Compound & Symmetry & Case & experiment & Theory & Remark & Result \\
\hline
inverse perovskite Sr3PbO & - & (110)-plane biaxial strain: -1% & - & r2SCAN meta-GGA & - & lowest optical phonon at the zone centre (negative if imaginary) 66.32 cm⁻¹ \\
La3Sn7 contact on Si(111) & - & - & - & r2SCAN with HSE06 band edges & this method failed its lab check & electron barrier 0.55 eV; hole barrier 0.57 eV \\
TaVFe2P2 & Pmn2_1, no. 31 & - & - & DFT (PBEsol) & - & volume 11.9 Å³ per atom \\
MgTe & R-3m & +1% uniaxial strain along [11-20] & unstrained MgTe (F-43m): band gap 3.5 eV (quoted in the Experimental column of Table 1) & r2SCAN+D3(BJ) & - & computed smallest direct gap 2.789 eV \\
Sr2PdSi & R3m, no. 160 & - & - & r2SCAN+rVV10 & - & exfoliation energy 41.4 meV/Å²; exfoliation energy 166 meV/atom; layer states at Fermi level 0.41 per eV per atom; layer work function 2.83 eV; layer thickness between outermost nuclei 3.81 Å \\
Ti3Mn2Pt & P4/mmm, no. 123 & - & - & PBEsol + SOC & - & electron phonon coupling lambda 0.29; three lowest branches share of lambda 17 %; superconducting temperature 0.00 K; superconducting temperature anisotropic 0.00 K; Sommerfeld coefficient with phonon enhancement 8.4 mJ/(K² mol of formula units); states of both spins at Fermi level 0.46 per eV per atom \\
RbBrCl2 & R-3m, no. 166 & - & - & DFT-LDA & - & elastic constant C13 8.04 GPa; elastic constant C33 54.85 GPa; elastic constant C44 7.56 GPa; Poisson's ratio (Hill average) 0.318; longitudinal speed of sound in a polycrystal 3.049 km/s; transverse speed of sound in a polycrystal 1.575 km/s \\
MnCoPtNi & Pmmm, no. 47 & (001)-plane biaxial strain: +0.75% & - & r2SCAN meta-GGA & - & lowest optical phonon at the zone centre (negative if imaginary) 151.1 cm⁻¹ \\
Cr2Rh3Pt4 & C2/m, no. 12 & - & - & r2SCAN meta-GGA & - & electrons per atom (filled shells, Cr 3d) 4.9; band centre from the Fermi level (filled shells, Cr 3d) -2.10 eV; electrons per atom (filled shells, Rh 4d) 8.2; band centre from the Fermi level (filled shells, Rh 4d) -2.80 eV; electrons per atom (filled shells, Pt 5d) 8.9; band centre from the Fermi level (filled shells, Pt 5d) -3.87 eV \\
Ca2ScVO6 & P2_1/c, no. 14 & - & - & r2SCAN shifted to the HSE06 gap & - & refractive index at long wavelengths 2.32; electronic permittivity 5.39; refractive index at 589 nm 2.48; birefringence at long wavelengths 0.019; birefringence at 589 nm 0.029; Abbe number 9.4 \\
Ta2NbV & P4/mmm, no. 123 & - & - & r2SCAN meta-GGA & - & colour CIELAB (L*) 77; colour CIELAB (a*) 0.00; colour CIELAB (b*) 1; colour CIELAB (C*) 1 \\
MgVO2 & C2/m, no. 12 & - & - & MS-PBEl & - & largest spin moment on one atom 2.479 μB \\
Y10Sn3Sb3 & P-62m, no. 189 & - & - & r2SCAN meta-GGA & - & absorption of a small sphere in water (400 to 700 nm) 15 μm²/μm³; absorption of a small sphere in water (700 to 1350 nm) 6.0 μm²/μm³ \\
zinc aluminum telluride (ZnAl2Te4) & I-4, no. 82 & - & - & r2SCAN+rVV10 and r2SCAN & - & elastic constant (C16) 0.4 GPa \\
film of V(100) on MgO(100) & - & - & - & r2SCAN+rVV10 & - & shortest distance across 2.10 Å; interface dipole 2.55 eV \\
NaTl2TaO4 & Cm & - & - & DFT-LDA & doubtful: it includes the strain energy of another functional's geometry & formation energy -2.01 eV per atom \\